Computed values

| Compound | Symmetry | Case | Functional | Remark | Result | measured |
|---|---|---|---|---|---|---|
| Na₅EuTaAs₄ | Cc | - | r²SCAN+rVV10 | - | Eu-site μ_spin magnitude (incl. SOC) 6.77 μ_B; total spin moment (SOC included) 6.98 μB per formula unit | - |
| CoCrSe₃ | Cmc2₁ | - | DFT-r2SCAN | - | Co atomic magnetic moment μ(Co) 1.72 μ_B; Cr atomic magnetic moment μ(Cr) 2.83 μ_B | - |
| Sn₄SbAsTe₂ | P2/m | - | r²SCAN+rVV10 | - | ρλ figure of merit along the worst transport axis 13.8 ×10⁻¹⁶ Ω m² | - |
| Er | P63/mmc | - | optB88-vdW | - | shear modulus (isotropic average) 29.2 GPa; E_iso 72.4 GPa; isotropic Poisson's ratio 0.240; elastic constant C11 83.0 GPa; elastic constant C12 25.5 GPa; elastic constant C13 27.0 GPa | shear modulus 28.3 GPa (CRC handbook value), Young's modulus 73.4 GPa (hcp), Poisson's ratio 0.24 (298 K), C11 84.1 GPa (295 K, measured values compiled by Hearmon), C12 30.5 GPa (hcp, single crystal, 298 K, adiabatic), C13 22.7 GPa (hcp, single crystal, 298 K) |
| Sc₄CSeS₂ | P2/m | - | DFT-r2SCAN | - | E_f -1.75 eV per atom | - |
| YAg(CO₃)₂ | C2/c | - | DFT-r2SCAN | - | root-mean-square displacement of carbon atoms along a at 298 K 0.095 angstrom; rms displacement u_rms of C along [010] at T = 298 K 0.104 angstrom; r.m.s. amplitude of thermal vibration of C along the c-axis at T = 298 K 0.097 angstrom; root-mean-square displacement of oxygen atoms along a at 298 K 0.120 angstrom; rms displacement u_rms of O along [010] at T = 298 K 0.144 angstrom; r.m.s. amplitude of thermal vibration of O along the c-axis at T = 298 K 0.120 angstrom | - |
| TlICl₄ | Fddd | - | r²SCAN+rVV10 shifted to the HSE06 gap | - | refractive index in the long-wavelength limit 2.15; high-frequency relative permittivity 4.63; real refractive index (589 nm) 2.29; double refraction at long wavelengths 0.594; birefringence at 589 nm 0.731; Abbe number V_d 11 | - |
| calcium nitride chloride (Ca₂NCl) | R3̄m | - | TPSS | - | atomic volume 19.2 A^3/atom | - |
| Tl2HgSnTe4 | I-42m | (100) surface, 8.4 Å film | WC | - | conduction band minimum below the vacuum level 4.26 eV | - |
| Hf₄RhAg | P4/mmm | - | DFT-r2SCAN | - | interband part of Im ε(ω) at a photon energy of 0.5 eV 50; interband part of Im ε(ω) at a photon energy of 0.75 eV 54; interband part of Im ε(ω) at a photon energy of 1 eV 30; interband part of Im ε(ω) at a photon energy of 1.25 eV 25; interband part of Im ε(ω) at a photon energy of 1.5 eV 27; interband part of Im ε(ω) at a photon energy of 2 eV 21 | - |
| Ba₂Cu₂HfSe₅ | C2/m | - | r²SCAN with spin–orbit coupling | The undoped crystal's own electrons and holes change the coefficient by 10 μV/K or more up to 10¹⁸ per cm³ at 300 K, up to 10¹⁹ at 600 K and up to 10²⁰ at 900 K, and the second set's often at heavier doping and lower temperature too. Those values, of which some even have their sign reversed, hang on the gap, and on giving electrons and holes the same relaxation time. r2SCAN usually makes a gap too narrow. HSE06 gives these bands a gap of 0.67 eV | intrinsic S at T = 300 K along the principal axis with the smallest σ 246 uV/K; intrinsic S at T = 600 K along the principal axis with the smallest σ 188 uV/K; intrinsic S at T = 900 K along the principal axis with the smallest σ 163 uV/K | - |
| TaCoP | Pnma | - | DFT-r2SCAN | - | N(E_F) with SOC 0.42 per eV per atom; atomisation energy per atom including spin-orbit effects 5.97 eV per atom | - |
| Sn₂CdO₂Cl₂ | C2/m | at the lattice parameters of Sn₂ZnO₂Cl₂ | HISS | - | calculated min. direct gap 3.423 eV | - |
| Co5Ni | C2/m | - | DFT-r2SCAN | - | highest magnetic moment on any atom 1.97 μ_B; saturation magnetic polarisation J_s 1.79 T; Fermi-level spin polarization magnitude 71 %; ferromagnetic stabilization energy relative to the lowest competing magnetic order 130 meV per magnetic atom | - |
| Ag₃NpI₈ | R3̄m | - | r²SCAN+rVV10 | - | average Bader volume of Ag 20.2 Å3; average Bader volume of Np 21.2 Å3; average Bader volume of I 42.9 Å3 | - |
| YRuCuGe₂ | I4̄m2 | - | DFT-r2SCAN | - | nearest-neighbour Cu–Ge distance 2.44 angstrom; nearest-neighbour Ru–Ge distance 2.44 angstrom; nearest-neighbour Y–Ge distance 3.13 angstrom | - |
| Pb2VO(PO4)2 | P21/c | - | r²SCAN+U | - | T_N 2.2 K; mean-field critical temperature 5.1 K; T_CW 1.9 K; spin wave (SW) bandwidth W_SW 4.5 meV; maximum spin-wave velocity 1.2 km s⁻¹ | Néel temperature 3.5 K (by neutron diffraction, on a single crystal) |
| Na₃Ta₂NbN₆ | C2/m | - | DFT-r2SCAN | - | electron effective mass along b 0.58 m_e; m_e* along a 0.59 m_e; m_e* (⊥ ab) 1.1 m_e | - |
| VFeP | P21/m | - | DFT-r2SCAN | - | ρλ figure of merit along the worst transport axis 132 ×10⁻¹⁶ Ω m² | - |
| lanthanum monoantimonide (LaSb) | - | (110)-oriented film, about 15 Å thick, with lutetium in place of the outermost lanthanum | DFT (LDA) | - | work function 4.29 eV | - |
| Pm-3n Nb3Ge(110) on Ia-3 Gd2O3(110) | - | - | r²SCAN+rVV10 | - | shortest nearest-neighbour distance across the interface 1.97 angstrom; interface dipole Δ 1.78 eV | - |
| ordered Mg₀.₂Zn₀.₈O | P3m1 | Cl_{O}, on the 1b lattice site, (x, y, z) = (1/3, 2/3, 0.82) | DFT-HSE06 | - | (+/0) level relative to the valence band maximum 2.67 eV; (+/0) level's depth below the conduction band minimum 0.05 eV | - |
| ZnSnSbAs | Cc | positive charge carriers (holes) | r²SCAN with spin–orbit coupling | The undoped crystal's own electrons and holes change the coefficient by 10 μV/K or more up to 10¹⁸ per cm³ at 300 K, up to 10¹⁹ at 600 K and up to 10¹⁹ at 900 K, and the second set's often at heavier doping and lower temperature too. Those values, of which some even have their sign reversed, hang on the gap, and on giving electrons and holes the same relaxation time. r2SCAN usually makes a gap too narrow. HSE06 gives these bands a gap of 0.45 eV | Seebeck coefficient (1e+18 cm⁻³ doping, 300 K) 283 uV/K; Seebeck coefficient (1e+19 cm⁻³ doping, 300 K) 159 uV/K; Seebeck coefficient (1e+20 cm⁻³ doping, 300 K) 74 uV/K; Seebeck coefficient (1e+21 cm⁻³ doping, 300 K) 29 uV/K | - |
| TlInP₂S₇ | C2 | - | r²SCAN+rVV10 | - | m_e* 1.20 m_e | - |